| formula | symmetry | case | theory | remark | result | observed |
|---|---|---|---|---|---|---|
| RaLi$_2$GeSe$_4$ | I$\bar{4}$2m | ε$_{biax}$ = +1.6% in the (001) plane, all other strains zero | DFT (r2SCAN) | without LO-TO splitting | highest phonon wavenumber at q = 0 (without LO–TO splitting) 278 cm-1 | - |
| MgCsAt$_3$ | P6$_3$/mmc | - | r2SCAN+rVV10 | - | size of the Mg NMR quadrupolar coupling C$_Q$ 0.343 MHz; maximum magnesium nuclear quadrupole resonance (NQR) frequency 0.103 MHz; electric field gradient V$_{zz}$ at At -36.0 ×10²¹ V/m²; EFG asymmetry (At) 0.61 | - |
| CaPtZn2 | Cmcm | - | DFT (r2SCAN) | - | stiffness coefficient c$_{44}$ 22.9 GPa; stiffness coefficient c$_{55}$ 29.8 GPa; stiffness coefficient c$_{66}$ 25.2 GPa | - |
| GaN | - | P dopant on a N site neighboring a Ga-site vacancy (P$_\text{N}$–V$_\text{Ga}$) | DFT (r2SCAN) | P_N–v_Ga can rearrange into a lower defect | binding energy of the complex ((P$_\text{N}$-V$_\text{Ga}$) (q = -1) from P$_\text{N}$ (q = 0) + V$_\text{Ga}$ (q = -1), > 0 is attractive) 2.36 eV; binding energy of the complex ((P$_\text{N}$-V$_\text{Ga}$) (q = -2) from P$_\text{N}$ (q = 0) + V$_\text{Ga}$ (q = -2), > 0 is attractive) 1.93 eV; binding energy of the complex ((P$_\text{N}$-V$_\text{Ga}$) (q = -3) from P$_\text{N}$ (q = 0) + V$_\text{Ga}$ (q = -3), > 0 is attractive) 1.20 eV | - |
| In$_{0.125}$Al$_{0.4375}$Ga$_{0.4375}$As/GaAs interface on a (001) GaAs substrate | - | - | HSE06 + spin-orbit coupling | - | band offset CBM(GaAs) − CBM(In$_{0.125}$Al$_{0.4375}$Ga$_{0.4375}$As) -0.253 eV; band offset VBM(In$_{0.125}$Al$_{0.4375}$Ga$_{0.4375}$As) − VBM(GaAs) -0.189 eV; calculated band gap E$_g$ of In$_{0.125}$Al$_{0.4375}$Ga$_{0.4375}$As 1.746 eV; calculated band gap E$_g$ of GaAs 1.304 eV | - |
| C$_8$H$_{14}$N$_2$O$_9$Sr | C2/c | - | r2SCAN+rVV10 | - | volume per atom 9.0 Å³/atom | - |
| YB$_3$O$_6$ | Ibam | B-site vacancy (V$_\text{B}$), Wyckoff site 4b, x = 0.5, y = 0, z = 0.25, growth conditions minimizing the defect formation energy | r2SCAN with HSE06 band edges | further charges may be stable | formation energy (E$_F$ = E$_g$/2) 1.65 eV | - |
| AgP$_2$O$_6$ | Cmcm | - | DFT (r2SCAN) | - | formation energy from the elements -1.80 eV per atom | - |
| C$_{14}$H$_{20}$N$_2$O$_2$ | P2$_1$/c | - | r2SCAN+rVV10 | - | m$_h$* (3° from a) 26 m_0 | - |
| Cu$_2$Sr$_4$O$_7$ | C2/m | - | r2SCAN+U | - | net spin moment 0.00 μ_B/atom | - |
| HfSb2 | I4/mmm | - | DFT (r2SCAN) | - | bulk resistivity × MFP, basal plane 12.91 10⁻¹⁶ Ω m²; ρ$_{0λ}$ along c 9.939 10⁻¹⁶ Ω m² | - |
| Ba3Er2P4S16 | Pbcn | - | B3LYP | - | volume per atom 26.9 Å³/atom | volume 24.56 Å³/atom (293 K, diffraction) |
| Zr6RhGa2 | P-62m | - | DFT (r2SCAN) | - | L* value 78; CIELAB a* 0.00; colour coordinate b* -1; C* (CIELAB color) 1 | - |
| RbAuI$_4$O$_{12}$ | C2 | - | DFT (r2SCAN) | - | max. longitudinal piezo coefficient e 0.56 C m⁻²; longitudinal piezoelectric d constant maximised over direction 15.8 pC/N; largest piezoelectric shear constant d 31.9 pC/N; absolute hydrostatic piezoelectric constant d$_h$ 16.1 pC/N; longitudinal g$_{max}$ 178 mV m/N; (k_t²)_max 9.4 % | - |
| RuRhO$_4$ | Cmmm | - | DFT (r2SCAN) | - | density of states at the Fermi level 0.24 per eV per atom | - |
| Sb$_3$Te$_2$Se$_2$ | C2/m | - | r2SCAN+rVV10 | - | plasma energy 4.35 eV; RMS Fermi velocity 7.48 ×10⁵ m/s; ρ·λ 21.8 ×10⁻¹⁶ Ω m²; minimum plasma frequency 2.85 eV; maximum plasma energy ħω_p 5.48 eV; resistivity scaling figure of merit ρλ for the best axis 14.9 ×10⁻¹⁶ Ω m² | - |
| Tl2TiS3 | P21/m | - | r2SCAN+rVV10 | - | m$_e$* 1.70 m_0 | - |
| Zr5O2N | C2/c | - | DFT (r2SCAN) | - | net spin moment 0.00 μ_B/atom | - |
| W$_5$Ta$_6$Ti | Immm | - | DFT (r2SCAN) | - | stiffness coefficient c$_{44}$ 82.3 GPa; stiffness coefficient c$_{55}$ 91.8 GPa; stiffness coefficient c$_{66}$ 81.4 GPa | - |
| TaCu$_3$TeSe$_2$S | Cm | T/K = 600 | DFT (r2SCAN) | - | κ$_L$ ∥ a (within one 100 nm grain) 1.4 W/mK; lattice thermal conductivity κ$_L$ of an individual 100 nm crystallite along the b axis 1.4 W/mK; phonon thermal conductivity in the c direction inside one 100 nm grain 1.4 W/mK | - |
| CaLaPd6 | P-6m2 | - | DFT (r2SCAN) | - | mean Bader atomic volume of calcium 11.9 Å3; mean Bader atomic volume of lanthanum 18.3 Å3; mean Bader atomic volume of palladium 19.0 Å3 | - |
| PbBaSe$_2$ | Pmm2 | - | hybrid DFT (HSE06) | - | calculated smallest direct gap 1.60 eV; calculated band gap including spin-orbit coupling 0.84 eV; calculated SOC-corrected minimum direct gap 0.84 eV | - |
| TaYO$_4$ | P2$_1$/c | valence-band holes | HSE06 + spin-orbit coupling | - | Seebeck coefficient (1e+18 cm⁻³ doping, 300 K) 702 uV/K; Seebeck coefficient (1e+19 cm⁻³ doping, 300 K) 504 uV/K; Seebeck coefficient (1e+20 cm⁻³ doping, 300 K) 310 uV/K; Seebeck coefficient (1e+21 cm⁻³ doping, 300 K) 143 uV/K | - |
| HgZn$_2$SSe$_2$ | Cmc2$_1$ | - | hybrid DFT (HSE06) | - | volume per atom 24.0 Å³/atom | - |